Simulation summary

HSE06 hybrid DFT run on Ba3Sr in P4/mmm (remark: doubtful: the average over energy may be far from the value at the Fermi level itself, and can even change the other way) finished: DOS near EF (about ±0.2 eV) = 1.113 states/eV per atom
OFR2 run on AgBr5ClCs2Ge in I4mm, using the Cs2AgPbBr5Cl cell parameters finished: DOS near EF (about ±0.2 eV) = 0.170 states/eV per atom
HSE06 hybrid DFT run on WMnNiAl in F-43m, +4.5% shear strain between [001] and [110] finished: DOS near EF (about ±0.2 eV) = 0.629 states/eV per atom, Fermi-surface average of vF = 4.154 10⁵ m/s, ΔE vs. the undeformed cell = 11.33 meV per atom, τ_shear = 6.332 GPa
mBEEF run on CGe6Si in P3m1 finished: DOS near EF (about ±0.2 eV) = 0.056 states/eV per atom
r2SCAN meta-GGA run on Au2SSe3Tl2 in Amm2, uniaxial [010] strain of -1.2% finished: DOS near EF (about ±0.2 eV) = 0.050 states/eV per atom, ΔE vs. the undeformed cell = 0.350 meV per atom, uniaxial stress σ (positive in tension) = -0.337 GPa
DFT (PBEsol) run on Cu2STe in P-4m2 finished: DOS near EF (about ±0.2 eV) = 0.596 states/eV per atom, Fermi-surface average of vF = 4.889 10⁵ m/s, polycrystalline shear modulus in the Voigt-Reuss-Hill approximation = 15.43 GPa, VRH Young's modulus = 43.55 GPa, elastic tensor component C11 = 103.9 GPa, elastic tensor component C12 = 61.19 GPa
DFT (PBEsol) run on CoMn2Zn in P4mm, +1.5% (100) biaxial strain, out-of-plane dimension fixed finished: DOS near EF (about ±0.2 eV) = 1.015 states/eV per atom, Fermi-surface average of vF = 1.548 10⁵ m/s, spin polarisation of the electronic states near the Fermi level = 17.61 %, largest on-site spin moment = 2.620 Bohr magnetons, ΔE vs. the undeformed cell = 89.42 meV per atom, ⟨σ∥⟩ (tension positive) = 2.220 GPa
PBEsol+SOC run on Ge2V in P6_222, using the TiGe2 cell parameters finished: DOS near EF (about ±0.2 eV) = 0.679 states/eV per atom, largest orbital moment magnitude on any atom = 0.000 Bohr magnetons
DFT (PBEsol) run on MgScCu2 in Fm-3m finished: DOS near EF (about ±0.2 eV) = 0.676 states/eV per atom, Fermi-surface average of vF = 4.976 10⁵ m/s, polycrystalline shear modulus in the Voigt-Reuss-Hill approximation = 41.03 GPa, VRH Young's modulus = 106.7 GPa, elastic tensor component C11 = 122.7 GPa, elastic tensor component C12 = 71.94 GPa
HSE06 hybrid DFT run on BiNY2 in P4/nmm finished: DOS near EF (about ±0.2 eV) = 0.037 states/eV per atom
DFT (PBEsol) run on hexagonal FeGe in P6/mmm, biaxial ε∥ = +1.5%, (10-10) plane finished: DOS near EF (about ±0.2 eV) = 0.775 states/eV per atom, spin polarisation of the electronic states near the Fermi level = -53.82 %, largest on-site spin moment = 1.519 Bohr magnetons, ΔE vs. the undeformed cell = 5.191 meV per atom, ⟨σ∥⟩ (tension positive) = 4.113 GPa; vs experimental value: unstrained FeGe (B35-type hexagonal kagome (CoSn type), P6/mmm): ordered moment 1.5 μB (single crystal, for Fe, neutron scattering)
DFT-LDA run on Nb2GaAl3 in R-3m, on the lattice of Hf2GaAl3 finished: DOS near EF (about ±0.2 eV) = 0.654 states/eV per atom
DFT-LDA run on AuPTe in Cm, +2.4% uniaxial strain along [010] (remark: doubtful: the k-mesh, or the interpolation on it, may be too coarse) finished: DOS near EF (about ±0.2 eV) = 0.304 states/eV per atom
HSE06 hybrid DFT run on CoMgRuSi(1 1 0) surface in F-43m, 8.2-Å-thick slab finished: DOS near EF (about ±0.2 eV) = 0.413 states/eV per atom
DFT-LDA run on Mo6OSn2 in Fm-3m finished: DOS near EF (about ±0.2 eV) = 0.808 states/eV per atom
HSE06 hybrid DFT run on Ga2GeSnSr3 in Imm2 finished: DOS near EF (about ±0.2 eV) = 0.245 states/eV per atom
rev-vdW-DF2 run on Al4FeNi3 in P4/mmm, biaxial ε∥ = +1.2%, (100) plane finished: DOS near EF (about ±0.2 eV) = 0.587 states/eV per atom, ΔE vs. the undeformed cell = 2.584 meV per atom, ⟨σ∥⟩ (tension positive) = 2.974 GPa
DFT-LDA run on Mo2NiTi3 in P4/mmm, using the Ti3Mo2Al cell parameters finished: DOS near EF (about ±0.2 eV) = 1.067 states/eV per atom
MS-PBEl run on Al5Pt in P-3m1 finished: DOS near EF (about ±0.2 eV) = 0.386 states/eV per atom
WC run on L12 CrPt3 in Pm-3m, +1.5% (001) biaxial strain, out-of-plane dimension fixed finished: DOS near EF (about ±0.2 eV) = 1.306 states/eV per atom, spin polarisation of the electronic states near the Fermi level = 57.08 %, largest on-site spin moment = 2.743 Bohr magnetons; vs experimental value: unstrained CrPt3 (Pm-3m): ordered moment 2.22 μB (for Cr, 300 K, ordered alloy)
TPSS run on Nb3W in Immm finished: DOS near EF (about ±0.2 eV) = 1.051 states/eV per atom, Fermi-surface average of vF = 4.682 10⁵ m/s
MS0 run on Ge2MgRh2Y in P-3m1 finished: DOS near EF (about ±0.2 eV) = 0.415 states/eV per atom
optB88-vdW run on Ir2MoTa in I-4m2 finished: DOS near EF (about ±0.2 eV) = 0.895 states/eV per atom, Fermi-surface average of vF = 4.129 10⁵ m/s
TM run on Nb2Mo3Si10 in Fmmm, (001) surface, 11.4 Å film finished: DOS near EF (about ±0.2 eV) = 0.412 states/eV per atom
DFT (PBEsol) run on famatinite Cu3S4Sb, uniaxial [001] strain of +0.5% finished: DOS near EF (about ±0.2 eV) = 0.252 states/eV per atom, ΔE vs. the undeformed cell = 0.055 meV per atom, uniaxial stress σ (positive in tension) = 0.230 GPa
N12 run on O2Pb in C2/m, external pressure of 12 GPa finished: DOS near EF (about ±0.2 eV) = 0.203 states/eV per atom
LDA (VWN) run on AuCaGa in C2/m finished: DOS near EF (about ±0.2 eV) = 0.498 states/eV per atom
HSE06 hybrid DFT run on BaSrMg2Si2 in P4mm finished: DOS near EF (about ±0.2 eV) = 0.050 states/eV per atom
HLE17 run on Ge3SiSn4 in R3m finished: DOS near EF (about ±0.2 eV) = 0.096 states/eV per atom
DFT-LDA run on TlGeP in P3m1 finished: DOS near EF (about ±0.2 eV) = 0.040 states/eV per atom, polycrystalline shear modulus in the Voigt-Reuss-Hill approximation = 33.00 GPa, VRH Young's modulus = 83.64 GPa, elastic tensor component C11 = 105.9 GPa, elastic tensor component C12 = 36.23 GPa, elastic tensor component C13 = 31.57 GPa
HSEsol run on In6PbSr2 in P-3m1 finished: DOS near EF (about ±0.2 eV) = 0.403 states/eV per atom
WC run on AlCo2Ti in Fm-3m, using the TiAg2Al cell parameters finished: DOS near EF (about ±0.2 eV) = 0.622 states/eV per atom, Fermi-surface average of vF = 2.959 10⁵ m/s, spin polarisation of the electronic states near the Fermi level = 29.10 %, largest on-site spin moment = 0.940 Bohr magnetons